MACE-MPA-0 (machine-learned potential) predicts that TiZrN2 [#187] has a volume of 11 Å³/atom.
GGA-PBEsol predicts that PtBaNaH5 [#44] has a volume of 14 Å³/atom.
r²SCAN gives europium oxyhydroxide [#166] a volume of 12 Å³/atom.
GGA-PBEsol gives zinc-blende ZnSe (at 1 GPa) a volume of 22 Å³/atom. In the lab, ZnSe (F-43m) at ambient pressure shows a volume of 22.55 Å³/atom (diffraction).
SevenNet-0 (machine-learned potential) gives Li2ICl [#123] a volume of 23 Å³/atom.
LDA predicts that Zr2Ni [I4/mcm] has a volume of 17 Å³/atom. Experimentally, it has a volume of 18.32 Å³/atom (diffraction).
r²SCAN+rVV10 gives LaBN2 [#36] a volume of 13 Å³/atom. In the lab, LaBN2 (P-1) shows a volume of 12.64 Å³/atom (diffraction).
r²SCAN predicts that Zn5La [#191] has a volume of 18 Å³/atom. In experiments on Zn5La (P6/mmm), the volume is 18.36 Å³/atom (296 K, diffraction).
r²SCAN gives Cu3NiMg2 [#166] a volume of 14 Å³/atom.
r²SCAN predicts that V16Ta5Zr3 [#215] has a volume of 15 Å³/atom.
r²SCAN+rVV10 predicts that hexagonal GaTe [P63/mmc] has a volume of 30 Å³/atom. Experiment gives GaTe (C2/m) a volume of 29.94 Å³/atom (diffraction).
r²SCAN predicts that germylsodium [#160] has a volume of 15 Å³/atom.
r²SCAN gives Sr5(PO4)3Br [P63/m] a volume of 15 Å³/atom. Measurements on Sr5(PO4)3Br (P63/m) find a volume of 14.79 Å³/atom (293 K, diffraction).
MACE-MPA-0 (machine-learned potential) gives alpha-quartz SiO2 [P3221] a volume of 13 Å³/atom. In the lab, it shows a volume of 12.58 Å³/atom (diffraction).
r²SCAN+rVV10 predicts that InGaSe2 [Pmn21] has a volume of 25 Å³/atom.
MACE-MPA-0 (machine-learned potential) gives arsenic pentoxide [#43] (-1.2% biaxial strain in the (100) plane) a volume of 17 Å³/atom. Experiment gives unstrained As2O5 (P212121) a volume of 12.07 Å³/atom (diffraction).
PBE0 gives KAsF6 [F-43m] a volume of 19 Å³/atom. Measurements on KAsF6 (R-3) find a volume of 14.17 Å³/atom (291 K, diffraction).
TPSS gives MgBe2N2 [P-3m1] (-1% uniaxial strain along [0001]) a volume of 8 Å³/atom. When unstrained MgBe2N2 (P-3m1) is measured, the volume is 7.70 Å³/atom (diffraction).
GGA-PBE gives AuLi3 [#225] (-1.5% uniaxial strain along [001]) a volume of 15 Å³/atom. As measured, unstrained AuLi3 (Fm-3m) has a volume of 15.64 Å³/atom (diffraction).
PET-OMAD-S (machine-learned potential) gives Ga3N2As [#119] a volume of 15 Å³/atom.
GGA-PBEsol gives dibarium nitride [#166] a volume of 33 Å³/atom. When it is measured, the volume is 35.03 Å³/atom (293 K, diffraction).
PET-OMAD-S (machine-learned potential) gives SnPdMgLi [#216] a volume of 17 Å³/atom. As measured, it has a volume of 16.54 Å³/atom (diffraction).
GGA-PBE gives hcp Mg [P63/mmc] (+3% biaxial strain in the (0001) plane) a volume of 24 Å³/atom. When unstrained Mg (P63/mmc) is measured, the volume is 23.24 Å³/atom (diffraction).
GFN1-xTB (tight binding) predicts that GeSi3 [#156] (+0.8% biaxial strain in the (0001) plane) has a volume of 23 Å³/atom.